First-principles data

1. GeSSe [P3m1]: PBE+D3(BJ) cell volume per atom 20.8 Å^3/atom
2. ordered Mg0.5Zn0.5S [P-4m2]: PET-MAD-S 1.6 (machine-learned potential) cell volume per atom 21.1 Å^3/atom
3. Y5Pt3 [P4/ncc]: r²SCAN cell volume per atom 24.6 Å^3/atom
4. Ag2Hg9Sb4I8 [P-4]: r²SCAN cell volume per atom 39.1 Å^3/atom
5. Na2SnSe3 [C2/m]: r²SCAN cell volume per atom 24.5 Å^3/atom
6. lithium hexafluoroarsenate [R-3]: PBE cell volume per atom 13.0 Å^3/atom
7. rock-salt lanthanum antimonide: PET-OMat-S (machine-learned potential) cell volume per atom 35.1 Å^3/atom [experiment: volume 33.93 Å³/atom (diffraction)]
8. Cs2KP [P6_3/mmc]: r2SCAN+rVV10 cell volume per atom 40.5 Å^3/atom
9. Li2MgS2 [P3m1]: r2SCANh cell volume per atom 17.6 Å^3/atom
10. Na2LiAlF6 [R3]: r2SCAN+rVV10 cell volume per atom 11.0 Å^3/atom [experiment: Na2LiAlF6 (P21/c): volume 10.63 Å³/atom (293 K, diffraction)]
11. B1 strontium selenide: LDA cell volume per atom 28.7 Å^3/atom [experiment: volume 30.23 Å³/atom (diffraction)]
12. CaMg3S4 [Pm-3m]: PBE cell volume per atom 19.4 Å^3/atom
13. Li2Si3B2O10 [P3121]: PBE0 cell volume per atom 10.5 Å^3/atom
14. CsCl-type LiAg: LDA cell volume per atom 14.1 Å^3/atom [experiment: volume 15.90 Å³/atom (diffraction)]
15. ordered Sn0.25Si0.75 [P-4m2], +0.75% (001) biaxial strain: PBEsol cell volume per atom 23.4 Å^3/atom
16. ScCo2B2 [I4/mmm]: PBE cell volume per atom 10.2 Å^3/atom
17. In2GaP3 [I-4m2]: PBE+D3 cell volume per atom 24.2 Å^3/atom
18. zinc silicon nitride [R-3m], -0.8% (0001) biaxial strain: PBE cell volume per atom 8.7 Å^3/atom
19. SrYPt [Pnma]: r²SCAN cell volume per atom 28.4 Å^3/atom
20. Ba2CeReO6 [C2/m]: r2SCAN+U cell volume per atom 15.3 Å^3/atom
21. MgCoN [P4_2/mmc]: r²SCAN cell volume per atom 12.2 Å^3/atom
22. antifluorite rubidium telluride, uniaxial strain ε = -2% along [001]: PET-OMAD-S (machine-learned potential) cell volume per atom 49.5 Å^3/atom
23. CoAuSn2 [P-3m1]: r2SCAN+rVV10 cell volume per atom 19.0 Å^3/atom
24. fluorite-type lead fluoride: PBEsol cell volume per atom 17.1 Å^3/atom [experiment: volume 17.38 Å³/atom (diffraction)]